First-principles data

## h-MgO (P63/mmc), -0.75% biaxial strain in the (11-20) plane
GGA-PBEsol results
cell volume per atom: 11.0 A^3/atom
measured: unstrained MgO (Fm-3m): volume 9.31 Å³/atom (296 K, diffraction)

## orthorhombic lead antimonate (Ima2), temperature: 300
Boltzmann equation in PET-MAD, on a structure that the potential relaxed and DFT didn't results
average κL at room temperature (MLIP, BTE): 1.48 W/mK
lattice thermal conductivity (LTC) along the highest-LTC direction, MLFF-based BTE, 300 K: 1.55 W/mK
Boltzmann-transport lattice thermal conductivity κl along the poorest-conducting direction at room temperature from a machine-learned force field: 1.41 W/mK
ratio of maximum to minimum directional lattice thermal conductivity at room temperature from the Boltzmann transport equation with a machine learning interatomic potential: 1.11
average lattice thermal conductivity without isotope scattering at room temperature from the Boltzmann transport equation with a machine-learned interatomic potential: 1.48 W/mK
MLIP-predicted mean relative line width of the phonon modes at room temperature from the Peierls-Boltzmann equation: 3.68 %

## YSc8 (I4/mmm)
GGA-PBEsol results
density of states within about 0.2 eV of the Fermi energy: 1.828 states/eV per atom
Voigt–Reuss–Hill shear modulus: 24.86 GPa
Hill-averaged Young's modulus: 64.39 GPa
C11: 93.45 GPa
C12: 20.30 GPa
C13: 43.13 GPa

## Li8NbO6 (P-1)
r²SCAN results
C11: 196 GPa
C12: 67.3 GPa
C13: 54.8 GPa
C22: 182 GPa
C23: 65.8 GPa
C33: 195 GPa

## Sr2InIO6 (C2/m)
r²SCAN results
convex hull distance ΔE_hull: 176 meV per atom
cohesive energy of the solid: 4.27 eV per atom
mass density: 5.97 g/cm³
formation energy per atom including spin-orbit coupling: -1.832 eV per atom

## LaIr3 (R-3m)
r²SCAN results
plasma frequency: 2.86 eV
root-mean-square Fermi velocity: 2.68 ×10⁵ m/s
ρ0 × λ: 17.2 ×10⁻¹⁶ Ω m²
min. plasma freq.: 2.79 eV
maximum plasma frequency: 2.99 eV
electrical resistivity times electron mean free path (ρ·λ) for transport along the best axis: 17.2 ×10⁻¹⁶ Ω m²

## AcAl3(BO3)4 (R32)
r²SCAN shifted to the HSE06 gap results
RI (long-wavelength limit): 1.73
electronic dielectric constant: 3.01
n(589 nm): 1.75
long-wavelength birefringence: 0.055
589 nm birefringence: 0.057
Abbe no.: 79

## NaCaAsO4 (I-4)
GGA-PBEsol results
remark: without LO-TO splitting
highest Γ-point phonon frequency: 800 cm^-1

## Tl3TaSe2S2 (Fmm2)
r²SCAN+rVV10 results
theoretical Eg^dir: 2.21 eV
theoretical band gap with SOC: 1.78 eV

## MnVO3-II
r²SCAN results
magnetisation μ0M: 1.43 T
spin polarization P at the Fermi energy: 100 %

## ThRh5P2 (Immm)
r²SCAN results
fraction of the positive contribution to thermal expansion canceled by modes with negative Grüneisen parameters at room temperature (r2SCAN): 0.00 %
mean linear thermal expansion coefficient at room temperature within the full quasi-harmonic approximation (r2SCAN): 10.6 ppm/K

## AuAsSe (Pca2_1), mobile electrons
r²SCAN + spin-orbit coupling results
remark: The undoped crystal's own electrons and holes change the coefficient by 10 μV/K or more up to 10¹⁸ per cm³ at 600 K and up to 10¹⁹ at 900 K, and the second set's often at heavier doping and lower temperature too. Those values hang on the gap, and on giving electrons and holes the same relaxation time. r2SCAN usually makes a gap too narrow. HSE06 gives these bands a gap of 0.71 eV
maximum PF/τ at 600 K with a Seebeck coefficient of at least 100 μV/K in magnitude: 14 ×10¹⁰ W/(m K² s)
maximum PF/τ at 900 K with a Seebeck coefficient of at least 100 μV/K in magnitude: 29 ×10¹⁰ W/(m K² s)

## LiB3O5 (100) (Pna2_1)/Al2O3 (01-12) (R-3c) interface
r²SCAN+rVV10 results
work of separation per unit area: 1.43 J m-2
shortest nearest-neighbour distance across the interface: 1.40 Å
interfacial dipole: -0.0635 eV

## K3Ce2YSe6 (C2/m)
r²SCAN+rVV10 shifted to the HSE06 gap results
RI (long-wavelength limit): 2.07
electronic dielectric constant: 4.28
n(589 nm): 2.13
long-wavelength birefringence: 0.100
589 nm birefringence: 0.117
Abbe no.: 23

## ZrW3O8 (P1)
rSCAN results
remark: doubtful: it includes the strain energy of another functional's geometry
mixing enthalpy with respect to P21/c ZrO2 and P21/c WO2: 78.49 meV per atom

## DyNi4Si (Cmmm)
r²SCAN results
C11: 261 GPa
C12: 105 GPa
C13: 115 GPa
C22: 289 GPa
C23: 119 GPa
C33: 326 GPa